First-principles data

Formula & Symmetry & System & Method & Remark & Result & experiment \\
\hline
SnPbF$_{4}$ & #166 & - & DFT (r2SCAN) & - & theoretical band gap 3.72 eV & SnPbF4 (fluorite, Fm-3m): band gap 3.5 eV (quenched to room temperature) \\
Ru$_{2}$VTi & #225 & - & DFT-PBEsol & - & transverse speed of sound in a polycrystal 3.398 km/s; elastic Debye temperature 474.6 K & - \\
Al$_{3}$BeZrSc & #166 & - & PBEsol with the coupling to phonons & - & Sommerfeld coefficient γ 15.40 mJ/(mol K²) & - \\
Sr2AlAsO6 & Fm-3m & - & DFT (r2SCAN) & - & volume 10.7 Å³/atom & - \\
Na2(N3)F & C2/m & - & DFT (r2SCAN) & - & density 2.29 g/cm³; energy above competing phases 14 meV/atom; cohesive energy 3.96 eV/atom & - \\
Al & #166 & (10$\bar{1}$1)-oriented surface, d$_{slab}$ = 5.8 Å & r2SCAN+D4 & - & work function 4.27 eV & Al (Fm-3m): work function 4.24 eV (298 K, contact potential difference) \\
LiPN$_{2}$ & #122 & - & r2SCAN+rVV10 & - & energy of formation -1.01 eV/atom & - \\
NiPtGe & #6 & under biaxial strain of +1.6% in the (010) plane & DFT-PBE & - & density of states within about 0.4 eV of the Fermi level 0.284 states/eV per atom; energy relative to the unstrained cell 0.799 meV/atom; mean in-plane stress, positive in tension 0.613 GPa & - \\
TaMgRbO$_{4}$ & #11 & - & hybrid DFT (HSE06) & - & energy of formation -2.66 eV/atom & - \\
CuNaH$_{3}$ & #221 & - & linear response in PBEsol & - & electron-phonon coupling λ 0.45 & - \\
ZrSiC$_{2}$ & #160 & - & PET-MAD-S 1.6+D3(BJ) (machine-learned potential) & - & energy of formation -0.05 eV/atom & - \\
NbSiAs & #129 & under biaxial strain of -2.4% in the (001) plane & PET-OMat-S (machine-learned potential) & - & volume 15.9 Å³/atom & unstrained NbSiAs (P4/nmm): volume 16.04 Å³/atom (diffraction) \\
CsSb$_{3}$Te$_{2}$ & #5 & - & r2SCAN+rVV10 & - & net moment 0.00 μB/atom & - \\
K3V(O2)4 & I-42m & - & DFT (r2SCAN) & - & electronic permittivity by r2SCAN 2.80 & - \\
wurtzite BeO & - & P = 6 GPa & DFT-PBEsol & - & hole mass (harmonic mean over directions) 1.028 m_e; shear modulus (Hill average) 158.8 GPa; Young's modulus (Hill average) 390.1 GPa; elastic constant C11 464.6 GPa; elastic constant C12 146.0 GPa & BeO (P63mc) at ambient pressure: Young's modulus 400 GPa (ceramic, hot pressed); BeO (bromellite, P63mc) at ambient pressure: shear modulus 161.8 GPa (ultrasonic); BeO (wurtzite, P63mc) at ambient pressure: C11 460.6 GPa (298 K, ultrasonic), C12 126.5 GPa (single crystal, 298 K, adiabatic) \\
half-Heusler FeTaSb & - & - & DFT (LDA) & without LO-TO splitting & top optical phonon 283 cm-1 & - \\